Within r²SCAN, Sc$_4$Ag$_3$Au in P4/mmm is found to have a plasma frequency of 5.17 eV, an RMS Fermi velocity of 5.56 ×10⁵ m/s, a product of electrical resistivity ρ and carrier mean free path λ of 10.6 ×10⁻¹⁶ Ω m², a lowest plasma frequency ω$_p$ of 4.99 eV, a largest principal plasma frequency of 5.26 eV and a product of bulk resistivity and mean free path (ρ$_{0λ}$) along the optimal axis of 10.0 ×10⁻¹⁶ Ω m².

Ag2Hg2Te3O12 in P21/c was studied in r²SCAN, where its volume equals 13.9 Å3/atom. Experiment gives it a volume of 13.68 Å³/atom (295 K, diffraction).